1. rutile iron difluoride: r²SCAN+U cell volume per atom 12 Å³ per atom [lab value: volume 12.17 Å³/atom (diffraction)]
2. intermetallic La₃Ir₃Zn₂ (space group Cmcm): DFT-r2SCAN density of states at the Fermi level with spin-orbit coupling 0.56 per eV per atom, spin-orbit-corrected cohesive energy E_coh 4.83 eV atom⁻¹
3. fluorite-type PtSn₂, -2.4% biaxial strain in the (110) plane: DFT-r2SCAN lowest ω_opt(Γ) (< 0 if imaginary) 121.7 cm^-1
4. intermetallic Mn₅Co (space group Amm2): DFT-HSE06 D(E) averaged from about 0.2 eV below to about 0.2 eV above EF 0.730 states/eV per atom
5. Sr2VWO6 (space group Fm-3m): r²SCAN+U electron effective mass m* 0.80 m_e
6. GeSb₂Te₄(0001) with a ThNi₂(10-10) overlayer: r²SCAN+rVV10 minimum atom–atom distance between film and substrate 2.52 Å, interfacial dipole shift -0.03 eV
7. BaGeMoO6 (space group P312): DFT-r2SCAN energy above the convex hull 130 meV/atom, E_coh 5.49 eV atom⁻¹, density ρ 5.12 g/cm³
8. francium lithium phosphide (FrLi₂P) (space group Pmmn): r²SCAN+rVV10 stiffness coefficient c11 70.4 GPa, stiffness coefficient c12 7.1 GPa, stiffness coefficient c13 5.1 GPa, stiffness coefficient c22 33.9 GPa, stiffness coefficient c23 18.6 GPa, stiffness coefficient c33 41.8 GPa
9. RbPbMoF6 (space group Imma): DFT-HSE06 calculated E_gap 3.2 eV
10. copper tin telluride (Cu₂SnTe₃) (space group Imm2): r²SCAN+rVV10 D(EF) 0.067 per eV per atom
11. GaAs(110) with a TbTe(100) overlayer: r²SCAN+rVV10 (remark: this method failed a lab check: work of separation) work of separation 0.97 J/m2
12. silver antimony disulfide (space group Pnma): r²SCAN+D4 calculated E_gap 1.5 eV [lab value: AgSbS2 (phase not stated): band gap 1.72 eV]
13. intermetallic Y₄PtGa₁₂ (space group Im-3m), Ge-on-Ga substitution (Ge_{Ga}) (9-fold site), 1 in 24: DFT-PBEsol (remark: doubtful) D(E) averaged from about 0.4 eV below to about 0.4 eV above EF 0.294 states/eV per atom
14. intermetallic YSc₃Pd₂ (space group Pmc2₁): DFT-r2SCAN unscreened plasma frequency 1.93 eV, square root of the mean-square Fermi velocity 1.72 ×10⁵ m/s, ρ·λ 24.1 ×10⁻¹⁶ Ω m², minimum plasma frequency 1.48 eV, maximum plasma frequency 2.35 eV, resistivity × MFP along the best axis 17.2 ×10⁻¹⁶ Ω m²
15. ScRuCuAl (space group Pmmm): DFT-r2SCAN reflectivity for light of wavelength 450 nm 43 %, reflectivity for light of wavelength 550 nm 49 %, reflectivity for light of wavelength 633 nm 51 %, reflectivity for light of wavelength 650 nm 50 %
16. Rh2O3(II)-type aluminum(III) oxide, at 300 K: DFT-r2SCAN phonon frequency at 50% of cumulative κ_lat (grain size 100 nm) 199 cm^-1, phonon frequency at 90% of cumulative κ_lat (grain size 100 nm) 441 cm^-1
17. stibnite diantimony trisulfide, Al-on-Sb substitution (Al_{Sb}), site 4c at 0.35 0.25 0.97: DFT-HSE06 (remark: further charges may be stable) (0/2-) defect level above the top of the valence band 1.57 eV, (0/2-) defect level below the bottom of the conduction band 0.27 eV
18. Ta(110) on ZrO2(100) (polar orthorhombic hafnia structure): r²SCAN+rVV10 separation between the metal and substrate slabs 1.35 Å
19. wurtzite lithium bromide: DFT-HSE06 cell volume per atom 25 Å³ per atom [lab value: LiBr (Fm-3m): volume 20.81 Å³/atom (diffraction)]
20. intermetallic Pd₅Au₄Zn (space group P4/mmm): DFT-r2SCAN Re(ε) at 633 nm -7.7, ε2 at 633 nm 17
21. tristrontium dibismuthide (space group R-3): r²SCAN + SOC (remark: The undoped crystal's own electrons and holes change the coefficient by 10 μV/K or more up to 10¹⁸ per cm³ at 300 K, up to 10¹⁹ at 600 K and up to 10¹⁹ at 900 K, and the second set's often at heavier doping and lower temperature too. Those values hang on the gap, and on giving electrons and holes the same relaxation time. r2SCAN usually makes a gap too narrow. HSE06 gives these bands a gap of 0.25 eV) Seebeck coefficient at zero doping and T = 300 K 93 uV/K, Seebeck coefficient at zero doping and T = 600 K 83 uV/K, Seebeck coefficient at zero doping and T = 900 K 100 uV/K
22. barium magnesium titanium nitride (BaMg₃TiN₄) (space group Cm), Ti vacancy (V_{Ti}): r²SCAN with HSE06 band edges (remark: further charges may be stable) number of unpaired spins in charge state +2 0.00, number of unpaired spins in charge state +1 1, number of unpaired spins in charge state -2 2, number of unpaired spins in charge state -3 1, number of unpaired spins in charge state -4 0.00
23. intermetallic Y₅ZrIr₆ (space group Immm): DFT-r2SCAN average atomic basin volume of yttrium from Bader analysis 13.6 Å³, average atomic basin volume of zirconium from Bader analysis 12.8 Å³, average atomic basin volume of iridium from Bader analysis 25.7 Å³
24. cesium potassium samarium chloride (Cs₂KSmCl₆) (space group Fm-3m), electron carriers: r²SCAN + SOC thermoelectric power at room temperature and a carrier density of 1e+18 cm⁻³ -631 uV/K, thermoelectric power at room temperature and a carrier density of 1e+19 cm⁻³ -434 uV/K, thermoelectric power at room temperature and a carrier density of 1e+20 cm⁻³ -245 uV/K, thermoelectric power at room temperature and a carrier density of 1e+21 cm⁻³ -98 uV/K